crystal & symmetry & theory & result & observed \\
\hline
A15 Nb$_{3}$Ga & - & r2SCAN & unit-cell edge length a 5.164 Å; volumetric mass density 8.405 g/cm³; mean NN distance 2.658 Å & a = 5.171 Å (Cr3Si type, annealed) \\
Na2IrO3 & C2/m & HSE06 & unit-cell edge length a 5.450 Å; b 9.392 Å; c lattice constant 5.589 Å; β 109.33 deg & a = 5.427, b = 9.395, c = 5.614 Å (monoclinic honeycomb, single crystal, x-ray diffraction, on the paper's own axes) \\
ordered GeS$_{0.25}$Se$_{0.75}$ & Pm, No. 6 & r²SCAN+rVV10 & unit-cell edge length a 9.030 Å; b 3.752 Å; c lattice constant 11.77 Å & - \\
ordered GaP$_{0.375}$As$_{0.625}$ & R3m, No. 160 & r2SCAN & unit-cell edge length a 3.950 Å; c lattice constant 77.44 Å & - \\